Simulation summary

compound; symmetry; theory; result; experiment
O24 P6 V1 W3; No. 1; HSE06; "maximum absolute local magnetic moment on V (atomic-sphere integration) 1.55 Bohr magnetons; maximum absolute local magnetic moment on W (atomic-sphere integration) 0.44 Bohr magnetons"; -
Y3MnO7; C2221; HSE06; "maximum absolute local magnetic moment on Mn (atomic-sphere integration) 2.62 Bohr magnetons; maximum absolute local magnetic moment on O (atomic-sphere integration) 0.44 Bohr magnetons"; -
Ag1 Br8 Mn2 Rb3; No. 164; HSE06; maximum absolute local magnetic moment on Mn (atomic-sphere integration) 4.37 Bohr magnetons; -
FeVO4; I-4; HSE06; maximum absolute local magnetic moment on Fe (atomic-sphere integration) 3.83 Bohr magnetons; FeVO4 (P-1): ordered moment 4.51 μB (for Fe, the largest of three sites, along the ellipse's major axis, at 2 K, by neutron diffraction)
Br8 Cu2 Ni1; No. 2; HSE06; "maximum absolute local magnetic moment on Ni (atomic-sphere integration) 1.63 Bohr magnetons; maximum absolute local magnetic moment on Cu (atomic-sphere integration) 0.54 Bohr magnetons; maximum absolute local magnetic moment on Br (atomic-sphere integration) 0.12 Bohr magnetons"; -
weberite-type Na₂NiCrF₇; -; HSE06; "maximum absolute local magnetic moment on Cr (atomic-sphere integration) 2.42 Bohr magnetons; maximum absolute local magnetic moment on Ni (atomic-sphere integration) 1.75 Bohr magnetons"; -
C₁₄H₁₄CuN₄O₈; No. 2; HSE06; maximum absolute local magnetic moment on Cu (atomic-sphere integration) 0.73 Bohr magnetons; -
Ba2 Mn3 O7 Y1; No. 47; HSE06; maximum absolute local magnetic moment on Mn (atomic-sphere integration) 3.78 Bohr magnetons; -
Ca1 Mg14 O16 V1; No. 123; HSE06; maximum absolute local magnetic moment on V (atomic-sphere integration) 2.22 Bohr magnetons; -
Au2 Ni1 Te2; No. 72; HSE06; maximum absolute local magnetic moment on Ni (atomic-sphere integration) 0.63 Bohr magnetons; -
BaSr2IrO5; Immm; HSE06; "maximum absolute local magnetic moment on Ir (atomic-sphere integration) 0.41 Bohr magnetons; maximum absolute local magnetic moment on O (atomic-sphere integration) 0.26 Bohr magnetons"; -
I1 Ir1 Na1 O6; No. 149; HSE06; "maximum absolute local magnetic moment on Ir (atomic-sphere integration) 0.47 Bohr magnetons; maximum absolute local magnetic moment on O (atomic-sphere integration) 0.13 Bohr magnetons"; -
Ba3SrYb2Re2O12; Cm; HSE06; "maximum absolute local magnetic moment on Yb (atomic-sphere integration) 0.97 Bohr magnetons; maximum absolute local magnetic moment on Re (atomic-sphere integration) 0.91 Bohr magnetons"; -
Cs2 Li1 Mn1 O4; No. 36; HSE06; maximum absolute local magnetic moment on Mn (atomic-sphere integration) 1.56 Bohr magnetons; -
Cu₅(NH₃)₄(CN)₆; No. 14; HSE06; maximum absolute local magnetic moment on Cu (atomic-sphere integration) 0.71 Bohr magnetons; -
Br6 H1 W1; No. 2; HSE06; maximum absolute local magnetic moment on W (atomic-sphere integration) 0.63 Bohr magnetons; -